Laboratory data

SrCrF4 (I4/mcm, Z = 4, diffraction) by measurement -> volume of the conventional unit cell 351.4 Å³
CuAlO2 (CsCl2I type, R-3m, hexagonal axes, Z = 3) by measurement -> volume of the conventional unit cell 121.1 Å³
TlMnCl3 (G0, cubic perovskite, Pm-3m, 5 atoms per cell, 330 K) by measurement -> volume of the conventional unit cell 126.5 Å³
Rb4Br2O (I4/mmm, 14 atoms per cell, diffraction) by measurement -> volume of the conventional unit cell 511.2 Å³
Ce2Te7Cl2O17 (P2/c, Z = 2, 100 K, diffraction) by measurement -> volume of the conventional unit cell 962.3 Å³
ErHg (Pm-3m, 2 atoms per cell, diffraction) by measurement -> volume of the conventional unit cell 48.43 Å³
H8C5SN4O (P21/c, Z = 4, 293 K, diffraction) by measurement -> volume of the conventional unit cell 777.5 Å³
La2Re3B7 (Pcca, Z = 4, diffraction) by measurement -> volume of the conventional unit cell 606.5 Å³
NdRhIn5 (P4/mmm, Z = 1, single crystal, single-crystal X-ray diffraction) by measurement -> volume of the conventional unit cell 160.8 Å³
Dy4Ir7Ge6 (U4Re7Si6 type, Im-3m, Z = 2) by measurement -> volume of the conventional unit cell 576.3 Å³
H5C5N2Cl (P21/c, 52 atoms per cell, 100 K, diffraction) by measurement -> volume of the conventional unit cell 540.1 Å³
Au2Mn (tetragonal, I4/mmm, Z = 2) by measurement -> volume of the conventional unit cell 99.38 Å³